[r2SCAN+D3(BJ)] C₆H₂Br₂N₂O [P2₁2₁2₁, orthorhombic], at 3 GPa: longest distance from N to its first shell of neighbours = 1.364 Å, change in volume = -14.23 %
[MACE-MPA-0 (machine-learned potential)] Li2ZnSnS4 [Pc]: volume = 22.0 Å³ per atom
[PBEsol with spin–orbit coupling] TiHf₂N [Immm, orthorhombic]: plasma energy = 3.7 eV, root mean square Fermi speed = 0.38 ×10⁶ m/s, states of both spins at Fermi level = 0.55 per eV per atom, electron phonon coupling lambda = 0.34, transport electron phonon coupling = 0.36, phonon energy below which half of the transport coupling lies = 17 meV
[r2SCAN+rVV10] PtS₂ [P2₁/c, monoclinic]: computed least direct gap = 1.71 eV, computed band gap with spin-orbit coupling = 1.61 eV; vs measured: PtS2 (P-3m1): band gap = 0.7 eV (powder, quoted from Hulliger)
[r2SCAN+rVV10] TiCsPo₂ [C2/c, monoclinic]: computed band gap = 0.95 eV
[strained cells' stresses (r2SCAN)] tetradymite-type Sb₂Te₂S, temperature: 600, bands: hse06, carriers: electrons, doping: 19: longitudinal modulus, as AMSET was given it = 41 GPa
[r2SCAN+rVV10] C₅H₇N₂O₃PZn [P2₁/c, monoclinic]: electron effective mass = 4.60 electron masses
[TASK] Ga₅Sb₂AsS₃ [Pmm2, orthorhombic]: computed smallest direct gap = 1.178 eV
[r2SCAN] SnLu₂CaO₆ [R3, rhombohedral]: computed band gap = 3.92 eV
[r2SCAN, at 300 K with vibrations] Al₂NiGd [Cmcm, orthorhombic]: volume at 300 K with vibrations by r2SCAN = 18.20 Å³ per atom
[r2SCAN] Sc₆AsTe₃S₂ [C2/m, monoclinic]: field gradient Vzz (As) = -0.36 ×10²¹ V/m², field gradient's asymmetry (As) = 0.21, quadrupole coupling size (As) = 2.72 MHz, highest NQR line (As) = 1.37 MHz, field gradient Vzz (S) = -0.88 ×10²¹ V/m², field gradient's asymmetry (S) = 0.03
[HSE06] 8H-SiC [P63mc], Al on C's site, site 2b at 1/3 2/3 0.22 (remark: further charges may be stable): transition level above valence band (+3/+2) = 0.59 eV, transition level below conduction band (+3/+2) = 2.07 eV, transition level above valence band (+2/+1) = 0.92 eV, transition level below conduction band (+2/+1) = 1.73 eV, transition level above valence band (+1/0) = 1.11 eV, transition level below conduction band (+1/0) = 1.54 eV